Calculated properties

- Ac$_{3}$O$_{4}$I (space group P4/mmm): DFT-r2SCAN constant-volume heat capacity at 50 K 62.4 J/(mol K), constant-volume heat capacity at 100 K 106.4 J/(mol K), constant-volume heat capacity at 200 K 156.0 J/(mol K), constant-volume heat capacity at 298 K 176.0 J/(mol K), constant-volume heat capacity at 600 K 192.8 J/(mol K), constant-volume heat capacity at 1000 K 196.8 J/(mol K)
- LiIO3 (space group P42/n): DFT-r2SCAN constant-volume heat capacity at 50 K 23.5 J/(mol K), constant-volume heat capacity at 100 K 45.0 J/(mol K), constant-volume heat capacity at 200 K 76.0 J/(mol K), constant-volume heat capacity at 298 K 93.5 J/(mol K), constant-volume heat capacity at 600 K 114.5 J/(mol K), constant-volume heat capacity at 1000 K 120.5 J/(mol K) [measured: LiIO3 (hexagonal, P63): heat capacity 106 J/(mol K)]
- MgZnO$_{2}$ (space group P3m1): DFT-r2SCAN constant-volume heat capacity at 50 K 10.4 J/(mol K), constant-volume heat capacity at 100 K 28.4 J/(mol K), constant-volume heat capacity at 200 K 58.8 J/(mol K), constant-volume heat capacity at 298 K 76.0 J/(mol K), constant-volume heat capacity at 600 K 92.8 J/(mol K), constant-volume heat capacity at 1000 K 97.2 J/(mol K)
- PBr7 (space group Pnma): r2SCAN+rVV10 constant-volume heat capacity at 50 K 106.4 J/(mol K), constant-volume heat capacity at 100 K 148.8 J/(mol K), constant-volume heat capacity at 200 K 176.8 J/(mol K), constant-volume heat capacity at 298 K 187.2 J/(mol K), constant-volume heat capacity at 600 K 196.0 J/(mol K), constant-volume heat capacity at 1000 K 198.4 J/(mol K)
- BiAlIrO$_{6}$ (space group P-31c): DFT-r2SCAN constant-volume heat capacity at 50 K 30.6 J/(mol K), constant-volume heat capacity at 100 K 66.6 J/(mol K), constant-volume heat capacity at 200 K 129.6 J/(mol K), constant-volume heat capacity at 298 K 167.4 J/(mol K), constant-volume heat capacity at 600 K 207.0 J/(mol K), constant-volume heat capacity at 1000 K 217.8 J/(mol K)
- pyrochlore gadolinium stannate (Gd2Sn2O7): DFT-r2SCAN constant-volume heat capacity at 50 K 36 J/(mol K), constant-volume heat capacity at 100 K 94 J/(mol K), constant-volume heat capacity at 200 K 174 J/(mol K), constant-volume heat capacity at 298 K 214 J/(mol K), constant-volume heat capacity at 600 K 256 J/(mol K), constant-volume heat capacity at 1000 K 267 J/(mol K) [measured: heat capacity 214.4 J/(mol K) (powder, 298.15 K, adiabatic calorimetry)]
- KBeF$_{3}$ (potassium trifluoroberyllate) (space group P2$_{1}$2$_{1}$2$_{1}$): DFT-r2SCAN constant-volume heat capacity at 50 K 26.5 J/(mol K), constant-volume heat capacity at 100 K 53.0 J/(mol K), constant-volume heat capacity at 200 K 81.0 J/(mol K), constant-volume heat capacity at 298 K 96.0 J/(mol K), constant-volume heat capacity at 600 K 114.5 J/(mol K), constant-volume heat capacity at 1000 K 120.5 J/(mol K)
- Ca$_{11}$(CN$_{2}$)$_{2}$N$_{6}$ (space group P4$_{2}$/mnm): DFT-r2SCAN constant-volume heat capacity at 50 K 69 J/(mol K), constant-volume heat capacity at 100 K 214 J/(mol K), constant-volume heat capacity at 200 K 386 J/(mol K), constant-volume heat capacity at 298 K 458 J/(mol K), constant-volume heat capacity at 600 K 527 J/(mol K), constant-volume heat capacity at 1000 K 552 J/(mol K)